Measurements on undoped Li2O (Fm-3m) find an optical gap of 6.6 eV (optical absorption).
Task: estimate the CAM-B3LYP result for substitutional beryllium on the lithium site in α-Li2O (1 out of 32) (remark: doubtful).
Answer: calculated widest gap near the Fermi level 8.501 eV, net spin moment of the cell 0.000 μB and largest spin moment on one atom 0.000 μB

Q: What does r2SCAN+D3(BJ) give for Ba substituting for K in K2Te3 (space group Pnma) (1 in 16)?
A: The calculated widest gap near the Fermi level is 0.610 eV and the calculated gap between filled and empty levels is 0.000 eV.

In experiments on ScNbO4 (P2/c), the band gap is 4.8 eV (monoclinic wolframite-type, powder, UV-vis diffuse reflectance).
Q: What does AM05 give for wolframite-type ScNbO4 (space group P2/c)?
A: The calculated widest gap near the Fermi level is 3.574 eV and the calculated gap between filled and empty levels is 3.574 eV.

Q: What does HSE06 give for N substituting for S (next to 4 Ge and 2 Sn) in SnGe2STe2 (space group Pm) (1 in 4)?
A: The calculated widest gap near the Fermi level is 0.783 eV and the calculated gap between filled and empty levels is 0.000 eV.

Q: What does B1WC give for substitutional silicon on the carbon site in YAlCO (space group P63mc, hexagonal) (1 out of 8)?
A: The calculated widest gap near the Fermi level is 1.501 eV and the calculated gap between filled and empty levels is 1.501 eV.

Q: What does PBEsol give for substitutional tellurium on the selenium site (site 1 of 2) in ordered BaS0.25Se0.75 (space group Pmmm, orthorhombic) (dopant: Te, 8.33%)?
A: The calculated widest gap near the Fermi level is 1.773 eV and the calculated gap between filled and empty levels is 1.773 eV.

Q: What does M08-SO give for substitutional tin on the phosphorus site (site 2 of 2) in Al7P4As3 (space group C2, monoclinic) (1 out of 8) (remark: doubtful: a hybrid seldom loses a moment, so this one has probably kept a false state from its start)?
A: The calculated widest gap near the Fermi level is 1.331 eV, the calculated gap between filled and empty levels is 0.000 eV, the net spin moment of the cell is 0.000 μB and the largest spin moment on one atom is 0.005 μB.

Task: estimate the CAM-B3LYP result for N substituting for S in CaPd3S4 (space group Pm-3n) (1 in 16) (remark: doubtful).
Answer: calculated widest gap near the Fermi level 2.228 eV and calculated gap between filled and empty levels 2.228 eV

Task: estimate the r2SCAN+rVV10 result for H4MnPO5F (space group P-1, triclinic).
Answer: calculated widest gap near the Fermi level 3.261 eV and calculated gap between filled and empty levels 3.261 eV

Measurements on undoped PtS (P42/mmc) find a band gap of 0.64 eV (thermal gap).
Task: estimate the HSE06 result for Li substituting for Pt in PtS (space group P42/mmc) (1 in 16).
Answer: calculated widest gap near the Fermi level 1.615 eV and calculated gap between filled and empty levels 0.000 eV

In the lab, TiS2 (1T, P-3m1) shows a band gap of 0.17 eV.
Q: What does GFN1-xTB (tight binding) give for TiS2 (space group I41/amd, tetragonal)?
A: The calculated widest gap near the Fermi level is 0.270 eV and the calculated gap between filled and empty levels is 0.270 eV.

Task: estimate the HSE06 result for a neutral selenium vacancy (site 5 of 5) in Mg2Cd4SSe5 (space group Pm, monoclinic) (48-atom host supercell) (remark: doubtful).
Answer: calculated widest gap near the Fermi level 1.886 eV and calculated gap between filled and empty levels 1.886 eV

Task: estimate the optB88-vdW result for ordered InSe0.75S0.25 (space group Imm2, orthorhombic).
Answer: calculated widest gap near the Fermi level 0.398 eV and calculated gap between filled and empty levels 0.398 eV

Q: What does r2SCAN+D3(BJ) give for substitutional selenium on the bromine site in NbOCl2Br (space group C2, monoclinic) (1 out of 6)?
A: The calculated widest gap near the Fermi level is 0.869 eV and the calculated gap between filled and empty levels is 0.822 eV.

Q: What does HISS give for CsCrVCl6 (space group P312) (remark: doubtful)?
A: The calculated widest gap near the Fermi level is 2.812 eV.

Q: What does HSE06 give for Al substituting for Zn (site 1 of 4) in MgHgZn4Te6 (space group Cm) (25% Al)?
A: The calculated widest gap near the Fermi level is 1.409 eV and the calculated gap between filled and empty levels is 0.000 eV.

In the lab, undoped Tl2SiSe3 (phase not stated) shows a band gap of 2.1 eV.
Q: What does LDA give for a neutral selenium vacancy (site 2 of 3) in Tl2SiSe3 (space group P-1, triclinic) (36-atom host supercell)?
A: The calculated widest gap near the Fermi level is 1.325 eV and the calculated gap between filled and empty levels is 1.325 eV.

Task: estimate the DD-RSH-CAM result for a neutral Zn vacancy in BaZnO2 (space group Cmcm) (32-atom cell).
Answer: calculated widest gap near the Fermi level 2.584 eV, calculated gap between filled and empty levels 1.980 eV, net spin moment of the cell 2 μB and largest spin moment on one atom 0.754 μB

Task: estimate the r2SCAN result for substitutional antimony on the osmium site in Cs2K2OsO4 (space group C2/m, monoclinic) (1 out of 4).
Answer: calculated widest gap near the Fermi level 1.298 eV and calculated gap between filled and empty levels 0.120 eV

In the lab, undoped SrO (Fm-3m) shows a band gap of 5.8 eV.
Q: What does PBEsol+D3(BJ) give for substitutional bromine on the oxygen site in rocksalt SrO (1 out of 16) (remark: doubtful: the moment doesn't fit the electron count, so bands are partly filled on this k-mesh)?
A: The calculated widest gap near the Fermi level is 2.952 eV and the calculated gap between filled and empty levels is 0.000 eV.

Q: What does mBEEF give for ordered Ba0.25Sr0.5Ca0.25Te (space group P2/m, monoclinic)?
A: The calculated widest gap near the Fermi level is 2.342 eV and the calculated gap between filled and empty levels is 2.342 eV.

As measured, ZnGeP2 (I-42d) has a band gap of 2.0 eV (single crystal, absorption edge and electroreflectance).
Task: estimate the B1WC result for chalcopyrite ZnGeP2 (space group I-42d, tetragonal).
Answer: calculated widest gap near the Fermi level 1.957 eV and calculated gap between filled and empty levels 1.957 eV

Q: What does HLE16 give for substitutional antimony on the bismuth site in mullite-type Bi2Al4O9 (1 out of 4)?
A: The calculated widest gap near the Fermi level is 4.082 eV and the calculated gap between filled and empty levels is 4.082 eV.

Q: What does HSE06 give for a neutral calcium vacancy in CaZrF6 (space group Cmme, orthorhombic) (32-atom host supercell)?
A: The calculated widest gap near the Fermi level is 5.405 eV, the calculated gap between filled and empty levels is 2.853 eV, the net spin moment of the cell is 2 μB and the largest spin moment on one atom is 0.486 μB.

Q: What does PBE0 give for a neutral oxygen vacancy (site 1 of 3) in Hf3VO8 (space group C2/m, monoclinic) (36-atom host supercell) (remark: doubtful: the result may owe much to the strain of another method's geometry)?
A: The calculated widest gap near the Fermi level is 1.550 eV and the calculated gap between filled and empty levels is 1.550 eV.

Q: What does mBEEF give for substitutional bromine on the chlorine site in SrO6Cl2 (space group Fdd2, orthorhombic) (1 out of 8)?
A: The calculated widest gap near the Fermi level is 5.171 eV and the calculated gap between filled and empty levels is 5.171 eV.

Task: estimate the HSE06 result for substitutional gallium on the nitrogen site in AgBC4N4 (space group P-43m, cubic) (1 out of 16).
Answer: calculated widest gap near the Fermi level 2.989 eV, calculated gap between filled and empty levels 2.989 eV, net spin moment of the cell 2 μB and largest spin moment on one atom 0.790 μB

Task: estimate the r2SCAN result for GaAl5N6 (space group P3m1, trigonal).
Answer: calculated widest gap near the Fermi level 4.044 eV and calculated gap between filled and empty levels 4.044 eV

Task: estimate the optB88-vdW result for LaFBrI (space group R3m, rhombohedral).
Answer: calculated widest gap near the Fermi level 2.768 eV and calculated gap between filled and empty levels 2.768 eV

Q: What does HSE06 give for a neutral cesium vacancy in CsTlO2 (space group R-3m, rhombohedral) (28-atom host supercell)?
A: The calculated widest gap near the Fermi level is 1.526 eV, the calculated gap between filled and empty levels is 0.259 eV, the net spin moment of the cell is 1 μB and the largest spin moment on one atom is 0.136 μB.

Task: estimate the HISS result for Ba2Ga4PSe7 (space group P1, triclinic) (intermediate pair).
Answer: calculated widest gap near the Fermi level 2.300 eV and calculated gap between filled and empty levels 2.300 eV

Q: What does PBEsol give for Cu7IrAl8O16 (space group C2/m) (close pair)?
A: The calculated widest gap near the Fermi level is 0.763 eV and the calculated gap between filled and empty levels is 0.000 eV.